Calculated properties

According to a hybrid's calculation of manganese's light (HSE06 ΔSCF on r2SCAN+U's structure, scaled to measurement), Ag2CdSiS4 [Pmn21] has a Mn²⁺ emission energy of 2.14 eV. According to a hybrid's calculation of manganese's light (HSE06 ΔSCF on r2SCAN+U's structure, scaled to measurement), Mg3TeO6 [Pna21] has a Mn²⁺ emission energy of 1.53 eV. At the a hybrid's calculation of manganese's light (HSE06 ΔSCF on r2SCAN+U's structure, scaled to measurement) level, Mg₂CdS₃ [C2/m] shows a Mn²⁺ emission energy of 1.84 eV.